First-principles data

When MgGa2TiO6 [R3] is calculated with PBEsol, the lowest optical phonon at the zone centre (negative if imaginary) is 153.7 cm⁻¹.
We ran r2SCAN on Cu$_2$LaO$_2$Se$_2$Y [P4mm] and found that its mean electron effective mass is 0.34 m_e.
When KBC6H2 [C2/m] is calculated with HSE06, the computed band gap is 1.26 eV.
We ran r2SCAN+rVV10 on C$_6$H$_8$N$_2$O$_4$ [P2$_1$/c] and found that its volume is 9.3 Å³/atom. Experimentally, it has a volume of 10.07 Å³/atom (296 K, diffraction).
We ran PET-OMat-S (machine-learned potential) on the Ni-Zn compound Ni$_4$Zn$_5$ [I4/mmm] and found that its shear modulus (Hill average) is 45.25 GPa, its Young's modulus (Hill average) is 121.7 GPa, its elastic constant C11 is 202.1 GPa, its elastic constant C12 is 70.04 GPa, its elastic constant C13 is 116.0 GPa and its elastic constant C33 is 168.6 GPa.
We ran r2SCAN on Sc2TiSi [P42/n] and found that its largest atomic moment is 0.40 μB, its magnetisation is 0.29 T, its size of the spin polarisation at Fermi level is 3 % and its lead of parallel spins over the best other order is 4.7 meV per magnetic atom.
We ran r2SCAN+U on Tl6NpCl12 [P-1] and found that its electrons per atom (filled shells, Cl 3p) is 5.4 and its band centre from the valence band top (filled shells, Cl 3p) is -2.06 eV.
When the Cu$_{Hg}$ defect in stannite Cu$_2$HgSiTe$_4$ (growth conditions most conducive to defect formation) is calculated with r2SCAN+rVV10 with HSE06 band edges, the formation energy with Fermi level at valence band top (charge 0) is 0.51 eV and the formation energy with Fermi level at valence band top (charge -1) is 0.53 eV.
We ran HSE06 on spinel GeNi$_2$O$_4$ and found that its free path beyond which half of the heat is carried at 300 K by the Boltzmann equation in HSE06 is 188.6 nm, its share of the heat-carrying phonons' scattering that is by four-phonon collisions at 300 K by the Boltzmann equation in HSE06 is 3.4 % and its rise in the lattice thermal conductivity in HSE06 at 300 K with one isotope of each element is 3.09 %.
When BaO$_6$SiTe [P$\bar{3}$1c] is calculated with r2SCAN, the distance to the next valence band is 0.00 eV.
When hole transport in OSeSrZn [P6$_3$mc] is calculated with r2SCAN + spin-orbit coupling, the Seebeck coefficient at 300 K (doping 1e+18 per cm³) is 448 μV/K, the Seebeck coefficient at 300 K (doping 1e+19 per cm³) is 258 μV/K, the Seebeck coefficient at 300 K (doping 1e+20 per cm³) is 115 μV/K and the Seebeck coefficient at 300 K (doping 1e+21 per cm³) is 48 μV/K.
We ran r2SCAN + spin-orbit coupling on hole transport in MoTe$_2$ (molybdenum telluride) [P2$_1$/m] (remark: The undoped crystal's own electrons and holes change the coefficient by 10 μV/K or more up to 10²⁰ per cm³ at 300 K, up to 10²¹ at 600 K and up to 10²¹ at 900 K, and the second set's often at heavier doping and lower temperature too. Those values, of which some even have their sign reversed, hang on the overlap, and on giving electrons and holes the same relaxation time. r2SCAN can close a real gap. HSE06 gives these bands no gap) and found that its highest power factor over relaxation time (300 K) is 10 ×10¹⁰ W/(m K² s), its highest power factor over relaxation time (600 K) is 17 ×10¹⁰ W/(m K² s) and its highest power factor over relaxation time (900 K) is 16 ×10¹⁰ W/(m K² s).
When Fe8GeTe7 [P4mm] is calculated with r2SCAN, the net magnetic moment is 0.00 μB/atom.
We ran r2SCAN on the Ti-Fe-In compound Ti$_4$Fe$_2$In$_5$ [P2/m] and found that its bulk modulus is 93 GPa.
We ran r2SCAN on the Zr-Rh-Au compound Zr$_6$RhAu [Pm$\bar{3}$] and found that its reflectance (450 nm) is 61 %, its reflectance (550 nm) is 69 %, its reflectance (633 nm) is 67 % and its reflectance (650 nm) is 66 %.
When R-3c Al2O3(0001) on Pnma SnSe(100) is calculated with r2SCAN+rVV10 with HSE06 band edges, the valence offset (film less substrate) is -2.21 eV and the conduction offset (film less substrate) is 5.01 eV.
When BiRhS (bismuth rhodium sulfide) [P2$_1$3] is calculated with r2SCAN (remark: signs depend on the cell's orientation), the electrons' part of the Pockels coefficient (r41) is 1.27 pm/V.
We ran LDA on the Pb$_{In}$ defect in Mg-In-Ga compound MgIn$_2$Ga$_9$ [P4/mmm] (1 out of 8) and found that its density of states within about 0.4 eV of the Fermi level is 0.384 states/eV per atom.
We ran r2SCAN on Mg$_6$HfS$_8$ (magnesium hafnium sulfide) [Fm$\bar{3}$m] and found that its strongest infrared line is 226 cm-1, its strongest infrared line's intensity is 6916 km/mol, its total infrared intensity is 8258 km/mol and its highest polar longitudinal frequency is 384 cm-1.
When the Sb$_{Ge}$ defect in Ba$_2$GeS$_4$ [Pnma] is calculated with r2SCAN+rVV10 with HSE06 band edges (remark: The perfect crystal gains by a distortion that a defect or a carrier set off in another calculation, so it is probably unstable at 0 K, and these numbers are for the undistorted form), the zero phonon line (hole capture at charge 0) is 1.97 eV and the classical barrier to nonradiative capture (hole capture at charge 0) is 0.01 eV.
We ran SevenNet-0 (machine-learned potential) on the Mg-Ru-Pt-Sn compound Mg$_3$Ru$_2$PtSn$_3$ [P$\bar{6}$2m] and found that its lowest optical phonon at the zone centre (negative if imaginary) is 56.39 cm⁻¹.
We ran r2SCAN+rVV10 on Cs$_2$Th$_2$SnTe$_6$ (cesium thorium tin telluride) [C2/m] and found that its mean Bader basin volume (Cs) is 41.1 Å³, its mean Bader basin volume (Th) is 24.3 Å³, its mean Bader basin volume (Sn) is 26.3 Å³ and its mean Bader basin volume (Te) is 50.1 Å³.
We ran vdW-DF2 on InAlMo$_2$O$_8$ (indium aluminum molybdenum oxide) [P$\bar{3}$m1] (remark: doubtful) and found that its mean electron effective mass is 2.57 m_e.
When Ba$_3$Ag$_2$Cd$_2$As$_4$ (barium silver cadmium arsenide) [P$\bar{3}$m1] is calculated with HSE06, the lowest optical phonon at the zone centre (negative if imaginary) is 36.06 cm⁻¹.
When TiNb2AlC2 [P63/mmc] is calculated with HSE06 (remark: doubtful: it includes the strain energy of another functional's geometry), the formation energy is -0.81 eV/atom.
When the Ti-Co-Rh compound Ti$_2$CoRh [P4/mmm] is calculated with r2SCAN, the formation energy is -0.60 eV/atom.
When beta-Ag$_2$CdI$_4$ [I$\bar{4}$2m] is calculated with r2SCAN+rVV10, the isochoric specific heat at 298 K is 0.206 J/(g K).
We ran r2SCAN on Ca$_3$Ag$_4$Ge$_4$ (calcium silver germanide) [Immm] and found that its elastic constant (C11) is 116 GPa, its elastic constant (C12) is 42.4 GPa, its elastic constant (C13) is 43.2 GPa, its elastic constant (C22) is 122 GPa, its elastic constant (C23) is 44.7 GPa and its elastic constant (C33) is 115 GPa.
When cubic Br$_6$Cs$_2$LaNa is calculated with r2SCAN+rVV10, the energy above hull is 24 meV/atom, the cohesive energy is 3.69 eV/atom and the density is 4.00 g/cm³. Experimentally, Br6Cs2LaNa (elpasolite) has a density of 3.9 g/cm³ (approximate value, Ce-doped).
When CaRhGe (calcium rhodium germanide) [P4/nmm] is calculated with r2SCAN, the field gradient Vzz (Ge) is -2.19 ×10²¹ V/m², the field gradient's asymmetry (Ge) is 0.00, the quadrupole coupling size (Ge) is 10.4 MHz and the highest NQR line (Ge) is 1.73 MHz.
When a random alloy of Co0.254Pt0.746 [Fm-3m] is calculated with r2SCAN, the mixing energy is -87.0 meV/atom, the interaction parameter is -0.459 eV per shared site, the net spin moment is 0.78 μB/atom, the density is 18.44 g/cm³ and the volume above Vegard's law is 2.8 %.
We ran r2SCAN on the La-Cu-Ga compound La$_6$Cu$_5$Ga [Cmmm] and found that its resistivity times mean free path along worst axis is 18.2 ×10⁻¹⁶ Ω m².